With SCAN, we obtain for ordered In0.5Al0.5Sb0.5As0.5 in No. 156 a cell volume per atom of 28.7 Å³ per atom.
With DFT (PBEsol), we obtain for Ni2Cu3Ag3Al2 in No. 6 a mean density of states in a window of roughly ±0.2 eV centred on E_F of 0.552 states/eV per atom, a DOS spin polarization near E_F of -11.33 % and a largest local spin magnetic moment μ_spin of 0.152 μ_B.
With DFT (r2SCAN), we obtain for ZrB12 in No. 225 a temperature coefficient of resistivity at room temperature of 0.39 % per K, a ρ(77 K) of 3.3 μΩ cm, a lowest 8 nm nanowire resistivity among the three axes at room temperature of 30 μΩ cm, an electronic mean free path λ at room temperature weighted by contribution to the current of 6.5 nm, a Drude scattering time τ at room temperature of 5.5 fs and an electronic heat conductivity λ_e at room temperature by the Wiedemann–Franz–Lorenz law of 36 W m⁻¹ K⁻¹.
With PET-OMAD-S (machine-learned potential), we obtain for rock-salt YN in Fm-3m (+1% uniaxial strain along [001]) a cell volume per atom of 14.4 Å³ per atom. In the lab, unstrained YN (Fm-3m) shows a volume of 14.50 Å³/atom (diffraction).
Calculations on InSe in No. 61 with r2SCAN+rVV10 yield a ρ_calc of 6.01 g/cm^3, an E_hull (compound itself excluded from the hull) of 24 meV/atom and an E_coh of 3.29 eV/atom. Experiment gives InSe (phase not stated) a density of 5.55 g/cm³.
Calculations on Tl2NiCl5 in No. 123 with r2SCAN+U+rVV10 yield an average spin moment m_s per Ni site including the moments it induces of 1 μ_B.
Calculations on SnNb2F11 in Ibam with DFT (r2SCAN) yield a plasma frequency ω_p of 0.37 eV, a root mean square (RMS) electron velocity on the Fermi surface of 1.03 ×10⁵ m/s, a resistivity–mean free path product (ρλ) of 415 ×10⁻¹⁶ Ω m², a minimum plasma energy ħω_p of 0.11 eV, an ω_p,max of 0.56 eV and a figure of merit ρλ along the optimal transport axis of 191 ×10⁻¹⁶ Ω m².
With r2SCAN with HSE06 band edges, we obtain for an O vacancy in Ag6Mo10O33 in No. 2 (atomic position 2i: 0.11, 0.67, 0.02) (remark: further charges may be stable) a ZPL energy for hole capture by the +1 charge state of 2.11 eV, a structural relaxation energy after a defect of charge +1 captures a hole of 0.62 eV, an average phonon energy ⟨ħω⟩ for hole trapping at a defect of charge +1 of 65 meV, a classical barrier ΔE_b for non-radiative hole capture in the +1 charge state of 0.90 eV, a luminescence band maximum for radiative capture of a hole by the defect with charge +1 of 1.49 eV and a spectral width of the emission at room temperature (h⁺ capture, initial q = +1) of 0.51 eV.